The ionization potential is 5.79 eV for indium, 7.34 eV for tin, 8.61 eV for antimony, 9.01 eV for tellurium, 10.45 eV for iodine and 12.13 eV for xenon.